Computed values

When stishovite (silica) (P4<sub>2</sub>/mnm) is calculated with LDA, the V/N is 7.7 Å^3/atom. In the lab, it shows a volume of 7.75 Å³/atom (diffraction).
We ran r2SCAN on Au(IO<sub>3</sub>)<sub>2</sub> (P2<sub>1</sub>/c) and found that its ΔH<sub>f</sub> is -0.12 eV atom⁻¹.
We ran r²SCAN+rVV10 on Ba2HgO3 (P-6m2) and found that its lowest optic-mode frequency ω<sub>opt</sub>,min is -16 cm^-1 and its maximum phonon frequency ω<sub>max</sub> at Γ (with NAC) is 724 cm^-1.
We ran r2SCAN on SrNbO3 (Pnma) and found that its ρ is 5.80 g/cc, its energy above the convex hull of competing phases is -1 meV per atom, its atomization energy per atom is 6.45 eV atom⁻¹ and its DOS at E<sub>F</sub> is 0.26 per eV per atom.
We ran PBEsol on NbTa<sub>2</sub>CN<sub>2</sub> (P-6m2) and found that its density of states N(E) averaged over approximately E<sub>F</sub> ± 0.2 eV is 0.395 states/eV per atom, its Hill-averaged shear modulus G<sub>H</sub> is 217.8 GPa, its E<sub>Hill</sub> is 536.6 GPa, its C11 is 606.9 GPa, its C12 is 208.2 GPa and its C13 is 137.3 GPa.
When zinc blende boron phosphide (F-43m) (ε<sub>biax</sub> = +0.75% in the (110) plane) is calculated with PBEsol, the VRH Poisson's ratio is 0.126, the polycrystalline longitudinal sound velocity is 11.24 km/s, the aggregate shear-wave velocity V<sub>S</sub> is 7.353 km/s and the Debye temperature Θ<sub>D</sub> from the average sound velocity is 1057 K. Measurements on unstrained BP (F-43m) find a Poisson's ratio of 0.19 and a Debye temperature of 985 K.
We ran r2SCAN on K<sub>2</sub>NaN (Fm-3m) and found that its V/N is 21.4 Å^3/atom.
We ran G0W0@HSE06 on TlTeO<sub>3</sub>F<sub>3</sub> (R3) (start: HSE06) and found that its minimum direct G0W0 band gap (HSE06 starting point) is 3.49 eV and its minimum direct gap minus fundamental gap (G0W0 on HSE06) is 0.06 eV.